Computed values

HgZn37MnPtTe40 (space group Pm, no. 6) by r2SCAN+rVV10 (remark: the magnetic order is undecided) => magnetization M 0.0 μB/atom
BaMnGe (space group P4/nmm, no. 129), ε_biax = -1% in the (100) plane by PBEsol+DMFT => maximum long-time d-shell magnetic moment in the paramagnetic phase 3.526 Bohr magnetons, maximum instantaneous local moment of a d shell 3.677 Bohr magnetons
DyPd2Si2 (space group I4/mmm, no. 139) by DFT (r2SCAN) => DOS at the Fermi level 0.42 per eV per atom
Bi3AsS6 (space group P21/m, no. 11) by r2SCAN+rVV10 => density 5.78 g/cm³, energy relative to competing phases 71 meV per atom, energy of cohesion 3.23 eV per atom
CrTi4S8 (space group C2/m) by DFT (r2SCAN) (remark: metallic, and in good metals electrons carry most of the heat) => K/G 1.25, v_l 5.94 km s⁻¹, v_t 3.70 km s⁻¹, average elastic wave velocity v_m 4.07 km s⁻¹, T_Debye 462 K, κ_L,min 1.1 W/(m K)
Ti2Pd2Cu (space group Cmcm), (110) surface by DFT (r2SCAN) => E_vac − E_F 4.0 eV
Cu3ZnW4O16 (space group P1, no. 1) by r2SCAN+U => magnetization M 0.0 μB/atom
glassy 53.8In2O3–46.2MgO (mol%) by r2SCAN+rVV10 (remark: a learned potential made the glass) => specific heat capacity in the harmonic approximation at 500 K 0.488 J/(g K), specific heat capacity in the harmonic approximation at 600 K 0.502 J/(g K)
Ag3SnP7 (space group P21/m, no. 11) by DFT (r2SCAN) => mean Ag on-site force constant 70 N/m, mean Sn on-site force constant 131 N/m, mean P on-site force constant 200 N/m
zinc-blende ZnS (space group F-43m, no. 216), migration of the F interstitial, q=-1 by hybrid DFT (HSE06) => migration energy (E_m) for three-dimensional transport 1.31 eV
A-type lanthanum oxide, ε_biax = +2.4% in the (10-10) plane by PET-OMat-S (machine-learned potential) => strain energy 5.246 meV per atom, average in-plane stress (tensile positive) 2.029 GPa
Si(100)/Pt2Si interface, with interfacial Bi by r2SCAN with HSE06 band edges (remark: this method failed its lab check) => φ_Bn 0.52 eV, φ_Bp 0.60 eV
Nb2Se9 (space group C2/c, no. 15) by r2SCAN+rVV10 => calculated E_gap 0.8 eV
Mn2GeI6 (space group P-31m, no. 162) by r2SCAN+U+rVV10 => magnetization M 0.0 μB/atom
hexagonal copper(II) selenide by vdW-DF-cx => cell volume per atom 20 Å³/atom [expt.: volume = 19.31 Å³/atom (diffraction)]
Sr3VPO8 (space group R3m), at 2.5 GPa by hybrid DFT (HSE06) => lowest optical phonon frequency at Γ (imaginary shown as negative) -65.02 cm-1